{"compound": "SrAl₄", "space_group": "I4/mmm, #139", "system": "cell parameters taken from SrGa₄", "method": "DFT (PBEsol)", "mean distance to the closest neighbouring atom [Å]": 2.708, "mean distance between the Al site and its first-shell neighbors [Å]": 2.600}
{"compound": "Na₂ZnGeS₄", "space_group": "Pc, #7", "method": "r2SCAN, of the electrons alone, at long wavelengths", "refraction index": 2.064, "birefringence δ": 0.005}
{"compound": "HfZr₂CN₂", "space_group": "P3̄m1, #164", "method": "PET-OMat-S (machine-learned potential)", "remark": "without LO-TO splitting", "ω_max(Γ) [cm⁻¹]": 589}
{"compound": "Mn₂P₂Se₅S", "system": "ultrathin sheet", "method": "DFT (PBEsol)", "remark": "not the ground state", "maximum local spin moment [μ_B]": 3.929}
{"compound": "germanium(II) fluoride", "space_group": "Pnma, #62", "method": "vdW-DF", "remark": "doubtful", "orientationally averaged effective hole mass (harmonic average) [m₀]": 7.135}
{"compound": "CuScCl₄", "space_group": "Cmcm, #63", "method": "DFT (r2SCAN)", "ρ [g/cm^3]": 3.05, "cohesive energy E_c [eV per atom]": 3.96}
{"compound": "Ni4GeSi3", "space_group": "Pm", "system": "-2.4% biaxial strain in the (001) plane", "method": "DFT (LDA)", "average DOS within approximately ±0.2 eV of the Fermi level [states/eV per atom]": 0.304, "total energy per atom referenced to zero strain [meV/atom]": 13.82, "avg. in-plane stress (+ = tension) [GPa]": -7.769}
{"compound": "LaCo₆Ni₆B₆", "space_group": "R3̄m, #166", "method": "a learned potential, quasi-harmonic to first order, on a structure that the potential relaxed and DFT didn't", "mean linear thermal expansivity at 300 K calculated with a machine-learned force field (MLFF) [ppm/°C]": 8.0, "mean linear thermal expansion coefficient from 300 to 1000 K predicted by a machine-learning potential [ppm/°C]": 9.3, "MLIP-predicted mode-averaged Gruneisen parameter at T = 300 K": 1.47, "MLIP-predicted isochoric thermal pressure coefficient at 300 K [MPa/K]": 4.94, "axial thermal expansivity along a at T = 300 K using a machine-learned force field [ppm/°C]": 8.5, "linear thermal expansion coefficient along the b axis at 300 K from a machine-learned potential [ppm/°C]": 8.5}
{"compound": "LiPd7", "space_group": "Fm-3m", "method": "DFT (r2SCAN)", "volume [Å³/atom]": 14.6}
{"compound": "GeNBr", "space_group": "Pca2₁, #29", "method": "hybrid DFT (HSE06)", "calculated band-gap energy [eV]": 3.99}
{"compound": "RbNaCoO3", "space_group": "C2/c", "method": "r2SCAN+U", "formation enthalpy [eV per atom]": -1.39}
{"compound": "Pd(100)|MgO|NiO at −2% strain", "method": "VASP (PBE+U)", "E_vac − E_F [eV]": 4.08, "ordering energy E_ord [meV]": 65.3, "film force per unit width [N/m]": -18.3, "ideal work of separation [J m⁻²]": 0.624}
{"compound": "Au2S", "space_group": "Pn-3m", "observed": "volume = 21.09 Å³/atom (diffraction)", "method": "PW91", "volume [Å³/atom]": 25.6}
{"compound": "Cs₂Pa(O₂)F₅", "space_group": "P1, #1", "method": "DFT (r2SCAN)", "magnetization M [μ_B/atom]": 0.00}
{"compound": "Na₂Eu₂Ir", "space_group": "P3̄m1, #164", "system": "face: (0 0 1)", "method": "r2SCAN+rVV10, with faces that a learned potential relaxed and DFT didn't", "energy of formation of a 5 nm nanocrystal based on surface slabs optimised with an ML potential instead of DFT [eV per atom]": -0.012}
{"compound": "antifluorite Rb2Se", "space_group": "Fm-3m", "method": "WC", "remark": "doubtful", "orientationally averaged effective hole mass (harmonic average) [m₀]": 2.393}
{"compound": "zinc-blende ZnO", "system": "-2% [001] uniaxial strain", "observed": "unstrained ZnO (zincite, P63mc): bulk modulus = 141.1 GPa (adiabatic)", "method": "DFT (PBEsol)", "incompressibility [GPa]": 148}
{"compound": "LiCrCl₃", "space_group": "Cc, #9", "method": "r2SCAN+rVV10", "energetic preference for ferromagnetism over the lowest-lying alternative ordering [meV per magnetic atom]": 6.9}
{"compound": "RbBi(IO3)4", "space_group": "Cc", "method": "r2SCAN+rVV10", "ρ [g/cm^3]": 5.67, "signed distance to the hull of all other phases (positive above) [meV/atom]": 12, "cohesive energy E_c [eV per atom]": 3.12}
{"compound": "AgCd", "space_group": "Pmma, #51", "observed": "AgCd (Pm-3m): formation enthalpy = -18 kJ/mol", "method": "DFT (r2SCAN)", "formation enthalpy [eV per atom]": -0.07}
{"compound": "Sn₂SeBr₂", "space_group": "R3̄m, #166", "method": "r2SCAN+rVV10", "wavenumber of the lowest optical phonon at the Γ point [cm⁻¹]": 29, "max. Gamma-point phonon frequency (incl. LO/TO splitting) [cm⁻¹]": 168, "mean polar phonon frequency [cm⁻¹]": 29}
{"compound": "Li10Be2O7", "space_group": "C2", "method": "DFT (PBE)", "ρ [g/cm^3]": 2.10, "signed distance to the hull of all other phases (positive above) [meV/atom]": 61, "cohesive energy E_c [eV per atom]": 4.36}
{"compound": "elemental sodium", "space_group": "Im3̄m, #229", "system": "at 6 gigapascals", "observed": "Na (bcc, Im-3m) at ambient pressure: band gap = 0 eV (a metal, no gap)", "method": "DFT (LDA)", "calculated band-gap energy [eV]": 0.00}
{"compound": "YNbN₂", "space_group": "P6₃/mmc, #194", "method": "hybrid DFT (HSE06)", "calculated band-gap energy [eV]": 0.33}